Computed values

Calculations on AgHf3 (P4/mmm) with PET-OMat-S (machine-learned potential) yield an average volume per atom of 21.0 Å³/atom.
With r²SCAN-L, we obtain for neodymium hexaboride (Pm-3m) a formation enthalpy of -0.51 eV/atom. As measured, it has a formation enthalpy of -327 kJ/mol (at 298 K).